{"formula": "Ba3Li4P4", "sg": "Immm, #71", "xc": "r2SCAN", "n-type DOS effective mass [m_e]": 1.6, "NC (300 K) [cm^-3]": 5.2e+19, "energy separation to the next conduction band [eV]": 0.62, "hole effective mass [m_e]": 0.53, "hole density-of-states effective mass [m_e]": 1.3, "NV (300 K) [cm^-3]": 3.6e+19}
{"formula": "Al4Rh2Co", "sg": "P4/mmm, #123", "xc": "r2SCAN", "⟨q_Bader⟩(Co) [e]": -1.06, "⟨q_Bader⟩(Rh) [e]": -3.27, "⟨q_Bader⟩(Al) [e]": 1.90}
{"formula": "WNiO4", "sg": "P21/c, #14", "xc": "r2SCAN+U shifted to the HSE06 gap", "principal refractive index at 589 nm (axis inclined 11° to c)": 2.53, "refractive index for 589 nm light polarised parallel to the b-axis": 2.61, "index of refraction at 35° to the a-axis for a wavelength of 589 nm": 2.77}
{"formula": "Ga3RhRu2Zr3", "sg": "P-62m, #189", "xc": "r2SCAN", "reflectance at a wavelength of 450 nm [%]": 55, "reflectance at a wavelength of 550 nm [%]": 50, "reflectance at a wavelength of 633 nm [%]": 47, "reflectance at a wavelength of 650 nm [%]": 46}
{"formula": "NiNbB3", "sg": "Cmcm, #63", "case": "(170) surface plane, spin-paired calculation", "xc": "PBEsol", "surface energy [J/m²]": 2.2}
{"formula": "Cs3Li3Sb2", "sg": "R-3m", "xc": "MACE-MPA-0 (machine-learned potential)", "minimum optical phonon frequency ω_min at the Γ point (imaginary modes negative) [cm⁻¹]": 34.40}
{"formula": "ordered CuIn0.5Ga0.5Te2", "sg": "I-42m, #121", "observed": "CuIn0.5Ga0.5Te2 (alloy, I-42d): band gap = 1.27 eV (film, optical absorption)", "xc": "HSE06", "calculated VBM–CBM gap [eV]": 0.8}
{"formula": "Ga2CaSe4", "sg": "Fddd, #70", "case": "calcium-site vacancy, site multiplicity 8, Wyckoff letter b, coordinates 0.12, 0.12, 0.62", "xc": "HSE06", "charge-state transition level (+2/0) referenced to the VBM [eV]": 0.65, "charge-state transition level (+2/0) under the CBM [eV]": 2.38, "charge-state transition level (0/-2) referenced to the VBM [eV]": 0.82, "charge-state transition level (0/-2) under the CBM [eV]": 2.22}
{"formula": "WDyB4", "sg": "Pbam, #55", "case": "T/K = 300", "xc": "r2SCAN", "lattice heat conductivity [W/m·K]": 38, "isotopically pure lattice thermal conductivity [W/m·K]": 41, "lattice thermal conductivity of a polycrystal with 100 nm grains [W/m·K]": 13, "lattice heat diffusivity [mm²/s]": 15, "volumetric specific heat at constant volume [MJ/(m³ K)]": 2.58, "anharmonic linewidth/frequency (heat-capacity-weighted, %)": 0.34}
{"formula": "CsSrCo2Br8", "sg": "P-1", "xc": "r2SCAN+U+rVV10", "energy above the convex hull [meV atom⁻¹]": 96, "density ρ [g cm⁻³]": 4.02}
{"formula": "Ir3MgCa3", "sg": "Cmcm, #63", "xc": "r2SCAN", "elastic stiffness C11 [GPa]": 129, "elastic stiffness C12 [GPa]": 41.0, "elastic stiffness C13 [GPa]": 49.4, "elastic stiffness C22 [GPa]": 108, "elastic stiffness C23 [GPa]": 63.5, "elastic stiffness C33 [GPa]": 137}
{"formula": "InNaRb2I4", "sg": "P2/m, #10", "xc": "r2SCAN+rVV10", "Bader volume averaged over Rb sites [Å3]": 30.2, "Bader volume averaged over Na sites [Å3]": 11.2, "Bader volume averaged over In sites [Å3]": 32.5, "Bader volume averaged over I sites [Å3]": 59.1}
{"formula": "NpU2N6", "sg": "C2/m, #12", "xc": "r2SCAN", "NV (300 K) [cm^-3]": 7e+19, "spacing between the uppermost valence band and the next one of like spin [eV]": 0.72, "absolute VBM↑–VBM↓ separation [eV]": 0.57}
{"formula": "Ca3P2O8", "sg": "Amm2, #38", "xc": "r2SCAN + spin-orbit coupling", "VB spin splitting [meV]": 0.00, "conduction-band spin splitting Δc [meV]": 0.00}
{"formula": "Bi2Pb2S5", "case": "nanosheet, bilayer, parallel stacking, S above subsurface S", "xc": "rev-vdW-DF2", "interlayer binding energy Eb of the two sheets [J/m²]": 0.286}
{"formula": "CeMgNi4", "sg": "F-43m", "xc": "r2SCAN", "number of electrons in occupied 5d states per Ce atom": 3.3, "centre of gravity of the occupied Ce 5d states with respect to the Fermi energy [eV]": -2.89, "number of electrons in occupied 4f states per Ce atom": 1.1, "centre of gravity of the occupied Ce 4f states with respect to the Fermi energy [eV]": -1.22, "number of electrons in occupied 3d states per Ni atom": 8.9, "centre of gravity of the occupied Ni 3d states with respect to the Fermi energy [eV]": -1.97}